SrH4P2O6 in P-1; r2SCAN+rVV10; bulk modulus: 34 GPa
V3W2B4C3 in P-6m2; r²SCAN; bulk modulus: 333 GPa
Fe2CoPt in P-6m2; MACE-MPA-0 (machine-learned potential); bulk modulus: 167 GPa
VSe2 in R3m; r2SCAN+rVV10; bulk modulus: 43 GPa [measured: VSe2 (1T trigonal, P-3m1): bulk modulus 46.5 GPa (300 K, high-pressure powder x-ray diffraction)]
AlN; r2SCAN+rVV10; bulk modulus: 212 GPa [measured: bulk modulus 201 GPa (ceramic, hot pressed, 1% porosity)]
LaNi2Zn9 in I41/amd; r²SCAN; bulk modulus: 103 GPa
Hf2CI2 in P-3m1; r2SCAN+rVV10; bulk modulus: 55 GPa
Sn2PtS6 in P-3m1; rVV10; bulk modulus: 42 GPa